First-principles data

DFT-r2SCAN run on Sr2PtSbO6 [C2/m] finished: single-axis rms displacement u_rms (Sr, 0 K) = 0.041 Å, single-axis rms displacement u_rms (Pt, 0 K) = 0.028 Å, single-axis rms displacement u_rms (Sb, 0 K) = 0.030 Å, single-axis rms displacement u_rms (O, 0 K) = 0.057 Å
r2SCAN with HSE06 band edges run on PZT 20/80 (Pb₅ZrTi₄O₁₅) [Cmm2, #35], V_O defect, Wyckoff position 2b at (0, 0.5, 0.89), most favourable chemical potential limit for the defect (remark: further charges may be stable) finished: E_f(q = +2, EF = E_VBM) = -1.79 eV, E_f(q = +1, EF = E_VBM) = 0.73 eV
r2SCAN with HSE06 band edges run on YBi(PO₄)₂ [I4̄m2, #119], Oᵢ defect finished: zero-phonon line for electron capture in charge state 0 = 3.35 eV, E_rel (e⁻ capture at q = 0) = 3.43 eV
DFT-PBEsol run on Sc4Zn [I4/mmm], (105) surface finished: surface energy = 1.36 J m⁻²
DFT-r2SCAN run on α-NbPt₃, -1% (001) biaxial strain finished: density of states within about 0.2 eV of the Fermi energy = 0.562 states/eV per atom, E_strained − E_unstrained = 4.661 meV atom⁻¹, average in-plane normal stress (+ tensile, − compressive) = -4.695 GPa
DFT-r2SCAN run on Li₂CaSiS₄ [I4̄2m, #121] finished: electric field gradient (EFG) Vzz at lithium nuclei = 0.20 ×10²¹ V/m², η of the EFG at Li = 0.00, magnitude of CQ(Li) = 0.193 MHz, frequency of the uppermost Li NQR line = 0.097 MHz, electric field gradient (EFG) Vzz at calcium nuclei = -0.63 ×10²¹ V/m², η of the EFG at Ca = 0.00
DFT-r2SCAN run on MgZrAuIn [Pmmm, #47] finished: color coordinate L* = 72, a* value = 3, CIELAB yellow-blue coordinate b* = 5, C*ab = 6
DFT-r2SCAN run on BaZn(BO3)F [P-6] finished: formation enthalpy = -2.81 eV/atom
DFT-r2SCAN run on La2Rh4SnSb3 [P-4m2] finished: magnetic moment per atom = 0.08 μB per atom
DFT-r2SCAN run on Y2Pt3 [C2/m] finished: formation enthalpy = -1.27 eV/atom
DFT-PBEsol run on CdZn3Se2Te2 [Cm], +3.6% biaxial strain in the (001) plane finished: average volume per atom = 27.4 Å³ per atom
DFT-r2SCAN run on PbAm2O2 [I4/mmm] finished: Pb 6s partial density of states at the Fermi level per eV per Pb atom = 0.064, Pb 6p partial density of states at the Fermi level per eV per Pb atom = 0.62, Am 6d partial density of states at the Fermi level per eV per Am atom = 0.19, Am 5f partial density of states at the Fermi level per eV per Am atom = 1.22, O 2p partial density of states at the Fermi level per eV per O atom = 0.12
DFT-HSE06 run on alpha-alumina, Ca_Al–V_Al (remark: Ca_Al–v_Al(+3) can rearrange into a lower defect; the host may rearrange around Ca_Al–v_Al(+3); Ca_Al–v_Al can rearrange into a lower defect; another spin is within 0.1 eV) finished: net spin magnetic moment ms at defect charge +3 = 5 μB
r2SCAN+rVV10 run on molybdenum monoboride (112) (α-MoB structure)/gallium(010) interface finished: interfacial work of separation = 2.59 J m⁻², interfacial work of adhesion (bounded above by 2γ of the metal) = 2.59 J m⁻², contact angle θ = 16 degrees, equilibrium interfacial distance d0 = 1.75 Å
r2SCAN+U run on Rb₂CeMnO₄ [P2/m, #10] finished: TN = 3.7 K, magnetic ordering temperature in the mean-field approximation = 11 K, Weiss temperature = 5.9 K, magnon bandwidth = 2.1 meV, maximum magnon velocity = 0.25 km/s
DFT-r2SCAN run on D019 titanium trialuminide finished: phonon energy at 50% accumulation of the 77 K electrical resistivity = 21 meV
r2SCAN+rVV10 run on KZnCrTe₃ [P2₁/m, #11] finished: m*_DOS (electrons) = 0.34 m0, effective density of states for electrons at T = 300 K = 5e+18 cm^-3, separation between the lowest conduction band and the next one of the same spin = 0.33 eV, energy of the opposite-spin conduction band minimum above the CBM = 1.05 eV, hole effective mass = 0.70 m0, hole density-of-states effective mass = 0.86 m0
r2SCAN+rVV10 run on alumina(100) (C2/m) with an iridium oxide (101) (P4₂/mnm) overlayer finished: shortest distance across the interface = 1.81 Å, interface dipole = 0.68 eV
optB88-vdW run on K₃H₂F [Immm, #71], under 1.5 GPa finished: frequency of the lowest Γ-point optical mode (negative values denote imaginary frequencies) = 106.3 cm^-1
DFT-r2SCAN run on NaCaLaH6 [P3] finished: formation enthalpy = -0.59 eV/atom
r2SCAN with HSE06 band edges run on H-type lanthanum disilicate, V_O defect, 2i site at (0.06, 0.98, 0.15) (remark: further charges may be stable) finished: full width at half maximum of the emission band at 300 K for electron capture at charge +1 = 0.77 eV
DFT-r2SCAN run on FeNi₆Cu [P4/mmm, #123] finished: absorptive part of the interband relative permittivity at 3 eV = 11, absorptive part of the interband relative permittivity at 5 eV = 5.1
DFT-r2SCAN run on ordered Ta₀.₂₅Nb₀.₇₅Mn [P4/mmm, #123] (remark: metallic, and in good metals electrons carry most of the heat) finished: bulk modulus divided by modulus of rigidity = 2.13, longitudinal sound velocity = 6.24 km/s, vt = 3.35 km/s, average acoustic velocity = 3.74 km/s, T_Debye = 460 K, minimum lattice thermal conductivity κ_min = 1.2 W m-1 K-1
DFT-HSE06 run on Cs₂SnBrCl₃I₂ [Amm2, #38] finished: crystal density = 3.804 g/cm³, ⟨dNN⟩ = 2.884 Å, cell parameter a = 11.26 Å, b lattice parameter = 11.30 Å, c-axis lattice parameter = 11.31 Å
DFT-r2SCAN run on CaAl2Se2S2 [Cccm] finished: linear pressure coefficient of Eg = -26.9 meV/GPa, calculated derivative of the band gap with respect to ln V = 1.05 eV, calculated derivative of the smallest direct gap with respect to ln V = 0.64 eV, modulus of hydrostatic compression = 38.9 GPa
DFT-r2SCAN run on Sc₈As₃Te₄S [R3̄m, #166] finished: absorption cross section per unit volume of a small sphere in water from 400 to 700 nm = 14 μm²/μm³, absorption cross section per unit volume of a small sphere in water from 700 to 1350 nm = 11 μm²/μm³
DFT-HSE06 run on Ag₃PSe₄ [Pmn2₁, #31] finished: calculated minimum direct band gap = 1.538 eV
r2SCAN shifted to the HSE06 gap run on Ca₂IrO₄ [Pbca, #61] finished: E_onset (direct absorption, α = 10/μm) = 1.48 eV, η_max of an ideal 0.5 μm thick solar cell (direct transitions only) = 30.1 %
DFT-r2SCAN run on Ca2LaRuO6 [Pc] finished: average volume per atom = 13.2 Å³ per atom
DFT-HSE06 run on MgGaSbSe [Pmn2₁, #31] finished: calculated minimum direct energy gap = 1.66 eV
DFT-HSE06 run on Ba₃Y₄Te₈ [C2/m, #12] finished: calculated band gap including spin-orbit coupling = 0.00 eV
r2SCAN+rVV10 run on C₄N₄Te [P2₁2₁2₁, #19] finished: average volume per atom = 15.8 Å³ per atom [measured: volume 16.72 Å³/atom (173 K, diffraction)]